Simulation summary

tetragonal CaMg<sub>2</sub>Cu (P4/nmm) was studied in DFT (r2SCAN), where its V<sub>zz</sub>(Ca) equals 1.71 ×10²¹ V/m², its Ca quadrupolar asymmetry parameter η<sub>Q</sub> equals 0.00, its Ca quadrupolar coupling magnitude equals 1.69 MHz, its maximum calcium nuclear quadrupole resonance (NQR) frequency equals 0.361 MHz, its V<sub>zz</sub>(Cu) equals -1.86 ×10²¹ V/m² and its Cu quadrupolar asymmetry parameter η<sub>Q</sub> equals 0.00.
Measurements on SrMnO3 (4H hexagonal perovskite, P63/mmc) find a band gap of 2.5 eV (film, UV-Vis transmission). monoclinic strontium manganese trioxide (C2/c) was studied in r2SCAN+U, where its calculated direct band gap equals 2.83 eV.
orthorhombic Co<sub>3</sub>Ir (Pmmn) was studied in DFT (r2SCAN), where its d<sub>NN</sub>(Co–Co) equals 2.50 Å and its closest Co–Ir contact distance equals 2.55 Å.
Within DFT (r2SCAN), Au3Ag4 (Immm) is found to have a volume per atom of 17.4 Å³/atom.
Within r2SCAN+rVV10, monoclinic CrTa<sub>2</sub>Te<sub>6</sub> (C2/m) is found to have a magnetic moment per atom of 0.00 μ_B/atom.
Within DFT (r2SCAN), Ti4In2CN (P-3m1) is found to have an Im ε<sub>inter</sub> at ħω = 0.5 eV of 32, an Im ε<sub>inter</sub> at ħω = 0.75 eV of 40, an Im ε<sub>inter</sub> at ħω = 1 eV of 31, an Im ε<sub>inter</sub> at ħω = 1.25 eV of 25, an Im ε<sub>inter</sub> at ħω = 1.5 eV of 24 and an Im ε<sub>inter</sub> at ħω = 2 eV of 20.
Within DFT (r2SCAN), rhombohedral CdIn<sub>2</sub>TiO<sub>6</sub> (R3) is found to have an energy separation between the two highest valence bands of 0.00 eV.
NiIn2SnO6 (R3) (at 300 K) was studied in r2SCAN+U, where its lattice thermal conductivity equals 11 W m⁻¹ K⁻¹, its phonon thermal conductivity of the isotopically pure crystal equals 11 W m⁻¹ K⁻¹, its κ<sub>L</sub> at 100 nm grain size equals 5.7 W m⁻¹ K⁻¹, its lattice heat diffusivity equals 4.1 mm²/s, its C<sub>V</sub>/V equals 2.73 MJ/(m³ K) and its heat-capacity-weighted mean anharmonic linewidth relative to frequency (%) equals 1.6.
Within DFT (r2SCAN), orthorhombic Mo<sub>2</sub>CrB<sub>2</sub> (Immm) is found to have a formation energy of -0.38 eV per atom.
Within DFT (r2SCAN), monoclinic Ti<sub>6</sub>Nb<sub>2</sub>Al (C2/m) is found to have an elastic constant C<sub>46</sub> of -4.3 GPa.
Within r2SCAN+SOC, Hf3Mo2WN6 (R32) (remark: doubtful: the cell and its end members may not have kept one structure) is found to have a ΔH<sub>mix</sub> relative to HfWN<sub>2</sub> (P-6m2) and HfMoN<sub>2</sub> (P-6m2) of -8.406 meV/atom.
triclinic tellurium(IV) iodide (P-1) was studied in rVV10, where its cell length a equals 7.107 Å, its cell length b equals 7.260 Å and its unit-cell parameter c equals 8.496 Å.
amorphous Zn<sub>17.5</sub>Si<sub>7.8</sub>Sn<sub>6.3</sub>W<sub>5.6</sub>O<sub>62.7</sub> was studied in r2SCAN+rVV10 (remark: a learned potential made the glass), where its density (d) equals 5.459 g/cm^3, its modulus of elasticity in tension equals 84.063 GPa, its cation coordination number (mean) equals 4.673, its average bond length equals 1.920 Å and its E<sub>form</sub> equals -2.095 eV per atom.
orthorhombic Pb<sub>2</sub>HCl<sub>5</sub> (Cmcm) was studied in r2SCAN+rVV10, where its closest H–Cl contact distance equals 1.55 Å and its closest Pb–Cl contact distance equals 2.73 Å.
Within r2SCAN+U, NiAu2GaO6 (C2/c) is found to have a Ni root mean square displacement (1D RMSD) at 298 K of 0.062 Å, an Au root mean square displacement (1D RMSD) at 298 K of 0.058 Å, a Ga root mean square displacement (1D RMSD) at 298 K of 0.070 Å and an O root mean square displacement (1D RMSD) at 298 K of 0.078 Å.
Within hybrid DFT (HSE06), SrCaCrNbO6 (Pc) is found to have an ion-clamped dielectric constant of 4.67, a refraction index of 2.16, a birefringence of 0.008, a sub-bandgap reflectance of 0.135 and an electronic part of the polarisability (α<sub>el</sub>) of 15.6 Å³ per formula unit.